Simulation summary

Calculations on α-KHF2 [I4/mcm] (at 4 GPa) with PET-OMAD-S (machine-learned potential) yield a lowest optical-branch frequency at the BZ center (negative for an imaginary mode) of 86.20 cm-1, an average linear thermal expansion coefficient at 300 K of 29.50 10⁻⁶/K, a mode-averaged Grüneisen parameter at T = 300 K of 1.817, a C_P(T = 300 K) of 72.28 J/(mol K) and an absolute entropy at 298.15 K of 91.92 J/(mol K). In experiments on KHF2 (tetragonal, I4/mcm) at ambient pressure, the heat capacity is 76.82 J/(mol K) (298 K) and the standard entropy is 104.2 J/(mol K) (298 K).
With PET-OMAD-S (machine-learned potential), we obtain for ordered Cd0.75Hg0.25S [P-4m2] a lowest optical-branch frequency at the BZ center (negative for an imaginary mode) of 29.73 cm-1, an average linear thermal expansion coefficient at 300 K of 3.370 10⁻⁶/K, a mode-averaged Grüneisen parameter at T = 300 K of 0.389, a C_P(T = 300 K) of 46.58 J/(mol K) and an absolute entropy at 298.15 K of 76.84 J/(mol K).
With PET-OMAD-S (machine-learned potential), we obtain for Zn2CdSe3 [I-4m2] a lowest optical-branch frequency at the BZ center (negative for an imaginary mode) of 48.31 cm-1, an average linear thermal expansion coefficient at 300 K of 7.551 10⁻⁶/K, a mode-averaged Grüneisen parameter at T = 300 K of 0.799, a C_P(T = 300 K) of 143.76 J/(mol K) and an absolute entropy at 298.15 K of 232.62 J/(mol K).
Calculations on mercury sulfide (HgS) [P63mc] with DFT-PBEsol yield a lowest optical-branch frequency at the BZ center (negative for an imaginary mode) of 22.44 cm-1, an average linear thermal expansion coefficient at 300 K of 2.645 10⁻⁶/K, a CTE perpendicular to c at 300 K of 1.663 10⁻⁶/K, a CTE ∥ c at 300 K of 4.611 10⁻⁶/K, a mode-averaged Grüneisen parameter at T = 300 K of 0.311 and a C_P(T = 300 K) of 47.02 J/(mol K). Experiment gives HgS (P3121) a linear thermal expansion coefficient of 18.8 10⁻⁶/K (along c, 293 to 473 K) and a heat capacity of 48.4 J/(mol K) (298.15 K, evaluated compilation). Experiment gives HgS (trigonal, P3121) a linear thermal expansion coefficient of 18.1 10⁻⁶/K (in the basal plane, 293 to 473 K). Experiment gives HgS (zincblende, F-43m) a linear thermal expansion coefficient of 7.7 10⁻⁶/K (300 K).